First-principles data

| crystal | symmetry | functional | remark | result | lab value |
|---|---|---|---|---|---|
| CN<sub>6</sub>O<sub>20</sub>Pr<sub>10</sub>Si<sub>6</sub> | P1 | HSE06 | 4f levels left out | calculated minimum vertical gap between the valence and conduction bands 4.85 eV | - |
| FeIrNaO<sub>6</sub>Sr | R3 | PBE0 | - | calculated minimum vertical gap between the valence and conduction bands 2.40 eV; mass density 6.53 g/cm^3 | - |
| Li3Mg2SbTe2 | P63mc | HSE06 | - | calculated minimum vertical gap between the valence and conduction bands 2.64 eV | - |
| La<sub>4</sub>O<sub>8</sub>S<sub>2</sub> | C2 | HSE06 | - | calculated minimum vertical gap between the valence and conduction bands 4.36 eV | - |
| Rb2HgI4 | P21 | r2SCAN+rVV10 | - | calculated minimum vertical gap between the valence and conduction bands 2.41 eV | - |
| Bi<sub>2</sub>Se<sub>4</sub>Sn | R-3m | HSE06 | - | calculated minimum vertical gap between the valence and conduction bands 0.74 eV | - |
| AlF<sub>6</sub>K<sub>3</sub> | I4/m | HSE06 | - | calculated minimum vertical gap between the valence and conduction bands 8.76 eV; mass density 2.72 g/cm^3 | - |
| KNiAuF6 | I-4m2 | HSE06 | - | calculated minimum vertical gap between the valence and conduction bands 2.69 eV; mass density 4.51 g/cm^3 | - |
| O<sub>2</sub>Si | I4/m | r²SCAN | - | calculated minimum vertical gap between the valence and conduction bands 6.31 eV | O2Si (P42/mnm): optical gap 8.75 eV (single crystal, 290 K, optical absorption threshold) |
| GeH | P-3m1 | HSE06 | - | calculated minimum vertical gap between the valence and conduction bands 1.75 eV | - |
| BNaO<sub>3</sub>Sr | P2<sub>1</sub>/c | HSE06 | - | calculated minimum vertical gap between the valence and conduction bands 5.69 eV | - |
| NH4SiBr3 | R3m | HSE06 | - | calculated minimum vertical gap between the valence and conduction bands 1.54 eV | - |
| InSe<sub>3</sub>Si | C2/m | r2SCAN+rVV10 | - | calculated minimum vertical gap between the valence and conduction bands 1.73 eV | - |
| BaLaBr5 | P21/m | HSE06 | - | calculated minimum vertical gap between the valence and conduction bands 4.18 eV | - |
| CuN<sub>2</sub>Ta | P2<sub>1</sub>/m | PBEsol | - | calculated minimum vertical gap between the valence and conduction bands 1.09 eV; calculated band gap with SOC 1.03 eV | CuN2Ta (delafossite, R-3m): band gap 1.5 eV (powder, diffuse reflectance) |
| BaS<sub>2</sub>Sn | Cc | HSE06 | - | calculated minimum vertical gap between the valence and conduction bands 2.33 eV | BaS2Sn (monoclinic, P21/c): band gap 2.4 eV |